{"compound": "Co₂CuAl₃", "space_group": "P4/mmm", "method": "PBEsol+DMFT", "electronic specific-heat coefficient γ [mJ/(mol K²)]": 7.338}
{"compound": "CuFeCrS₄", "space_group": "P4₁22", "method": "DFT-r2SCAN", "E_above_hull [meV/atom]": 42, "E_coh [eV/atom]": 4.08, "DOS(EF) [per eV per atom]": 0.11, "band value of the electronic specific heat coefficient [mJ/(mol K²)]": 1.82, "D_calc [g/cc]": 4.33}
{"compound": "BaMgAl", "space_group": "Pnma", "method": "DFT-r2SCAN", "E_above_hull [meV/atom]": 65, "E_coh [eV/atom]": 2.59, "DOS(EF) [per eV per atom]": 0.99, "band value of the electronic specific heat coefficient [mJ/(mol K²)]": 7.02, "D_calc [g/cc]": 3.34}
{"compound": "Na₃Li₂Cu₃Ti₄O₁₂", "space_group": "P-62m", "method": "a learned potential, harmonic, at constant volume, without any electrons' part, on a structure that the potential relaxed and DFT didn't", "harmonic phonon heat capacity at 298 K calculated with a machine-learned potential [J/(mol K)]": 461}
{"compound": "ScS", "space_group": "P6₃/mmc", "method": "r2SCAN with the coupling to phonons", "Sommerfeld coefficient γ (r2SCAN, SOC-corrected where applicable) [mJ/(mol K²)]": 3.18, "observed": "ScS (Fm-3m): Sommerfeld coefficient = 5.16 mJ/(mol K²) (below 9 K, from the specific heat, on a polycrystal)"}
{"compound": "Ti₂NiZn₅", "space_group": "I4/mmm", "system": "(100) face, 5.7 Å thin film", "method": "PBEsol+DMFT", "electronic specific-heat coefficient γ [mJ/(mol K²)]": 29.712}
{"compound": "YNi₂Al₂", "space_group": "I4/mmm", "method": "DFT-r2SCAN", "E_above_hull [meV/atom]": 46, "E_coh [eV/atom]": 4.72, "DOS(EF) [per eV per atom]": 0.65, "band value of the electronic specific heat coefficient [mJ/(mol K²)]": 7.60, "D_calc [g/cc]": 5.36}
{"compound": "amorphous Mo52Ta26Si22", "method": "DFT-r2SCAN", "remark": "a learned potential made the glass", "vibrational entropy (300 K) [k_B per atom]": 3.80, "zero-point energy [meV/atom]": 36.0}
{"compound": "BaTaF₇", "space_group": "P2₁/m", "method": "DFT-r2SCAN", "vibrational entropy S_vib at T = 50 K [J/(mol K)]": 31.5, "vibrational entropy S_vib at T = 100 K [J/(mol K)]": 83.7, "vibrational entropy S_vib at T = 200 K [J/(mol K)]": 172.8, "vibrational entropy S_vib at T = 298 K [J/(mol K)]": 242.1, "vibrational entropy S_vib at T = 600 K [J/(mol K)]": 383.4, "vibrational entropy S_vib at T = 1000 K [J/(mol K)]": 495.0}
{"compound": "Na₃NpO₄(OH)₂·2H₂O", "space_group": "P2₁/c", "method": "DFT-r2SCAN", "vibrational entropy S_vib at T = 50 K [J/(mol K)]": 31, "vibrational entropy S_vib at T = 100 K [J/(mol K)]": 97, "vibrational entropy S_vib at T = 200 K [J/(mol K)]": 225, "vibrational entropy S_vib at T = 298 K [J/(mol K)]": 326, "vibrational entropy S_vib at T = 600 K [J/(mol K)]": 545, "vibrational entropy S_vib at T = 1000 K [J/(mol K)]": 734}
{"compound": "LaCo₂B₆", "space_group": "Immm", "method": "DFT-r2SCAN", "E_above_hull [meV/atom]": 113, "E_coh [eV/atom]": 6.01, "DOS(EF) [per eV per atom]": 0.30, "band value of the electronic specific heat coefficient [mJ/(mol K²)]": 6.30, "D_calc [g/cc]": 6.41}
{"compound": "Y₄Bi₃Sb", "space_group": "P2/c", "method": "r2SCAN+rVV10", "E_above_hull [meV/atom]": 1, "E_coh [eV/atom]": 4.68, "DOS(EF) [per eV per atom]": 0.11, "band value of the electronic specific heat coefficient [mJ/(mol K²)]": 2.16, "D_calc [g/cc]": 7.46, "formation energy per atom including spin-orbit coupling [eV/atom]": -1.192}
{"compound": "Ca2CuAuP2", "space_group": "P-6m2", "method": "DFT-r2SCAN", "E_above_hull [meV/atom]": 28, "E_coh [eV/atom]": 4.02, "DOS(EF) [per eV per atom]": 0.10, "band value of the electronic specific heat coefficient [mJ/(mol K²)]": 1.38, "D_calc [g/cc]": 5.66, "formation energy per atom including spin-orbit coupling [eV/atom]": -0.988}
{"compound": "Mn₃Pd₁₂In", "space_group": "P4/mmm", "method": "DFT-r2SCAN", "E_above_hull [meV/atom]": 12, "E_coh [eV/atom]": 4.22, "DOS(EF) [per eV per atom]": 0.83, "band value of the electronic specific heat coefficient [mJ/(mol K²)]": 31.4, "D_calc [g/cc]": 10.68}
{"compound": "MoTe₂", "space_group": "P6₃mc", "method": "PBEsol+DMFT", "electronic specific-heat coefficient γ [mJ/(mol K²)]": 1.659}
{"compound": "Mn₂W₅", "space_group": "C2/m", "method": "PBEsol+DMFT", "electronic specific-heat coefficient γ [mJ/(mol K²)]": 47.404}
{"compound": "BaSrAuBi", "space_group": "F-43m", "method": "DFT-r2SCAN", "lowest zone-center optical phonon frequency (negative if imaginary) [cm⁻¹]": 36.34, "mean coefficient of linear thermal expansion at T = 300 K [ppm/°C]": 23.27, "average Grüneisen parameter at 300 K": 2.059, "constant-pressure heat capacity (Cp) at 300 K [J/(mol K)]": 103.04, "S(298.15 K) [J/(mol K)]": 225.32}
{"compound": "FeVSe₄", "space_group": "Cm", "method": "r2SCAN+rVV10", "E_above_hull [meV/atom]": 45, "E_coh [eV/atom]": 4.00, "DOS(EF) [per eV per atom]": 0.28, "band value of the electronic specific heat coefficient [mJ/(mol K²)]": 3.96, "D_calc [g/cc]": 5.98}
{"compound": "Nb", "space_group": "Fd-3m", "method": "PET-OMAD-S (machine-learned potential)", "lowest zone-center optical phonon frequency (negative if imaginary) [cm⁻¹]": 110.4, "mean coefficient of linear thermal expansion at T = 300 K [ppm/°C]": 7.208, "average Grüneisen parameter at 300 K": 1.578, "constant-pressure heat capacity (Cp) at 300 K [J/(mol K)]": 24.18, "S(298.15 K) [J/(mol K)]": 37.92, "observed": "Nb (Im-3m): linear thermal expansion coefficient = 7.31 10⁻⁶/K (293 K); Nb (bcc, Im-3m): Grüneisen parameter = 1.59, heat capacity = 25 J/(mol K) (273 K), standard entropy = 36.4 J/(mol K) (298.15 K)"}
{"compound": "SrIr₂Zn", "space_group": "R-3m", "method": "DFT-r2SCAN", "E_above_hull [meV/atom]": 66, "E_coh [eV/atom]": 4.69, "DOS(EF) [per eV per atom]": 0.73, "band value of the electronic specific heat coefficient [mJ/(mol K²)]": 6.84, "D_calc [g/cc]": 9.79, "formation energy per atom including spin-orbit coupling [eV/atom]": -0.307}
{"compound": "HfZrTa2V4Ge4", "space_group": "I4mm", "method": "PBEsol+DMFT", "electronic specific-heat coefficient γ [mJ/(mol K²)]": 14.06}
{"compound": "Fe₃GaAl₂", "space_group": "P4/mmm", "method": "PBEsol+DMFT", "electronic specific-heat coefficient γ [mJ/(mol K²)]": 34.896}
{"compound": "alpha-PbCl2-type MnF₂", "method": "r2SCAN+U", "vibrational entropy S_vib at T = 50 K [J/(mol K)]": 4.8, "vibrational entropy S_vib at T = 100 K [J/(mol K)]": 19.2, "vibrational entropy S_vib at T = 200 K [J/(mol K)]": 50.7, "vibrational entropy S_vib at T = 298 K [J/(mol K)]": 75.3, "vibrational entropy S_vib at T = 600 K [J/(mol K)]": 124.2, "vibrational entropy S_vib at T = 1000 K [J/(mol K)]": 161.7, "observed": "MnF2 (P42/mnm): standard entropy = 22.05 cal/(mol K) (298.15 K, calorimetry)"}
{"compound": "V2CrMn3", "space_group": "P4/mmm", "method": "DFT-r2SCAN", "E_above_hull [meV/atom]": 0.0, "E_coh [eV/atom]": 3.92, "DOS(EF) [per eV per atom]": 0.33, "band value of the electronic specific heat coefficient [mJ/(mol K²)]": 4.62, "D_calc [g/cc]": 6.45}
{"compound": "Fe₅Ir", "space_group": "P4/mmm", "method": "DFT-r2SCAN", "E_above_hull [meV/atom]": 22, "E_coh [eV/atom]": 5.17, "DOS(EF) [per eV per atom]": 0.46, "band value of the electronic specific heat coefficient [mJ/(mol K²)]": 6.48, "D_calc [g/cc]": 10.56, "formation energy per atom including spin-orbit coupling [eV/atom]": -0.098}
{"compound": "Sr₂Ru₄Si₃Ge", "space_group": "Amm2", "system": "at 2.5 GPa", "method": "PBEsol+DMFT", "electronic specific-heat coefficient γ [mJ/(mol K²)]": 8.88}
{"compound": "NbWGe₂Si₂", "space_group": "C2/m", "system": "at 2.5 GPa", "method": "PBEsol+DMFT", "electronic specific-heat coefficient γ [mJ/(mol K²)]": 3.858}
{"compound": "MgFe2O4", "space_group": "Cmcm", "method": "r2SCAN+U", "vibrational entropy S_vib at T = 50 K [J/(mol K)]": 4.9, "vibrational entropy S_vib at T = 100 K [J/(mol K)]": 23.1, "vibrational entropy S_vib at T = 200 K [J/(mol K)]": 74.9, "vibrational entropy S_vib at T = 298 K [J/(mol K)]": 123.2, "vibrational entropy S_vib at T = 600 K [J/(mol K)]": 228.9, "vibrational entropy S_vib at T = 1000 K [J/(mol K)]": 314.3, "observed": "MgFe2O4 (Fd-3m): standard entropy = 123.9 J/(mol K) (298 K)"}
{"compound": "Ir", "system": "film with its surfaces parallel to the (0001) planes, about 13 Å thick, with ruthenium in place of the outermost iridium", "method": "PBEsol+DMFT", "electronic specific-heat coefficient γ [mJ/(mol K²)]": 2.915}
{"compound": "Sc₂Mg₅Zr", "space_group": "I4/mmm", "method": "DFT-r2SCAN", "E_above_hull [meV/atom]": 59, "E_coh [eV/atom]": 2.77, "DOS(EF) [per eV per atom]": 0.52, "band value of the electronic specific heat coefficient [mJ/(mol K²)]": 9.76, "D_calc [g/cc]": 2.79}
{"compound": "NbW₂B₆", "space_group": "R-3m", "method": "PBEsol+DMFT", "electronic specific-heat coefficient γ [mJ/(mol K²)]": 7.056}
{"compound": "Ta₃NbMn₈", "space_group": "P3m1", "method": "DFT-r2SCAN", "E_above_hull [meV/atom]": 0.0, "E_coh [eV/atom]": 4.76, "DOS(EF) [per eV per atom]": 0.74, "band value of the electronic specific heat coefficient [mJ/(mol K²)]": 21.1, "D_calc [g/cc]": 10.36, "formation energy per atom including spin-orbit coupling [eV/atom]": -0.089}